Crystal, Symmetry, Case, Theory, Computed band gap [eV], observed
cubic titanium trialuminide, -, uniaxial strain ε = +0.5% along [110], GW (G0W0@PBE), 0.00, "unstrained TiAl3 (phase not stated): band gap = 0 eV (metallic, no gap)"
Mn₇(HPO₄)₄(PO₄)₂, P-1, -, HSE06 hybrid DFT, 4.80, -
EuRhO3, Pnma, -, HSE06 hybrid DFT, 1.82, -
KLiPu₂O₄, Cmcm, -, HSE06 hybrid DFT, 2.27, -
dioptase (CuSiO₃·H₂O), -, -, HSE06 hybrid DFT, 4.39, "band gap = 3.8 eV (rhombohedral dioptase, hexahydrate, powder, 300 K, UV-VIS reflectance)"
Cs₂SnCl₂I₂, I4/mmm, -, r2SCAN meta-GGA, 1.77, optical gap = 2.62 eV
Gd₂RuSi₂, C2/m, -, HSE06 hybrid DFT, 0.00, -
ScPSe₄, P-1, -, HSE06 hybrid DFT, 1.74, -
Ti₂Ni₂SiGe, P2₁/m, pressure: 4 GPa, r2SCAN meta-GGA, 0.00, -
HfTa2Si2, P4/mbm, -, SCAN+rVV10, 0.00, -
Sr3Al2O6, I4/mmm, -, HSE06 hybrid DFT, 3.65, Sr3Al2O6 (Pa-3): band gap = 6.3 eV
C10H13NO5, P-1, -, HSE06 hybrid DFT, 5.45, -